Calculated properties

According to r2SCAN, marcasite-type osmium diantimonide has a volume of 22 Å^3/atom. Experiment gives it a volume of 20.95 Å³/atom (diffraction).

At the PBE0 level, a defect pair of a substitutional iron impurity at the gallium site and a substitutional germanium impurity at the gallium site in beta-gallia (space group C2/m) shows an E(+/2+) - E_VBM of 0.74 eV and an E(0/+) - E_VBM of 3.71 eV.

According to r²SCAN with HSE06 band edges, interstitial oxygen in lanthanum(III) selenite (space group Pnma) (in the growth that favours it most) (remark: further charges may be stable) has a defect formation energy with E_F halfway between the VBM and CBM of 0.99 eV.

According to r2SCAN, ScHf5Si4 (space group P4/m) has a V_zz(Sc) of 0.23 ×10²¹ V/m², a quadrupole asymmetry parameter for scandium of 0.00, a magnitude of C_Q(Sc) of 1.23 MHz, a Sc NQR frequency ν_NQR (highest line) of 0.263 MHz, a V_zz(Si) of 2.05 ×10²¹ V/m² and a quadrupole asymmetry parameter for silicon of 0.03.

According to HISS, ZrNbRu (space group I4mm) has a bulk modulus B of 201 GPa.

According to PBEsol, Pt7LiCu4 (space group Pmm2) has a formation energy of -0.2 eV/atom.

According to r2SCAN, Ti4AuC2Sb (space group P-6m2) has an a-axis length of 3.147 Å, a c of 13.40 Å, a volumetric mass density of 7.718 g cm⁻³ and an average nearest-neighbour interatomic distance of 2.322 Å.

At the r2SCAN level, Co2Rh4Ir5 (space group C2/m) shows an average Bader volume of Co of 10.0 Å^3, an average Bader volume of Rh of 13.7 Å^3 and an average Bader volume of Ir of 14.8 Å^3.

According to r2SCAN, YRhGa3Ge (space group Cmcm) has a formation energy of -0.6 eV/atom.

According to optB88-vdW, Cr3PtN (space group P-4m2) has a DOS within ~0.4 eV of E_F of 0.987 states/eV per atom and a largest on-site spin moment of 1.460 μB.

According to r²SCAN+rVV10, CsSnSe3 (space group P-1) has a ratio of bulk to shear moduli (K/G) of 2.14, a v_l of 2.41 km s⁻¹, a speed of sound (transverse waves) of 1.29 km s⁻¹, an average sound velocity of 1.44 km s⁻¹, a Debye temp. of 133 K and a minimum lattice contribution to the thermal conductivity of 0.27 W m-1 K-1.

According to r2SCAN, ZnNiFe4O8 (space group R3m) has an average spin moment m_s per Ni site including the moments it induces of 1.77 μB.

According to r2SCAN, Cu4TiS4 (space group I-42m) has a m*_DOS (electrons) of 2.9 m_0, a N_C (300 K) of 1.2e+20 cm⁻³, a ΔE to next CB of 0.09 eV, a hole effective mass of 2.0 m_0, a hole DOS effective mass of 4.6 m_0 and a N_V (300 K) of 2.5e+20 cm⁻³.

According to r2SCAN, a (011) slab of Zr6O2N (space group Pnnm) (terminated by Zr2O over Zr2N) has a Zr surface-atom displacement along the outward normal, referenced to the slab center of -0.09 Å and an O surface-atom displacement along the outward normal, referenced to the slab center of -0.15 Å.

At the BEEF-vdW level, SnPb3Ge4 (space group P3m1) shows a formation energy of 0.2 eV/atom.

According to r²SCAN-L, CoAlSi (space group P21/m) has a DOS within ~0.2 eV of E_F of 0.485 states/eV per atom.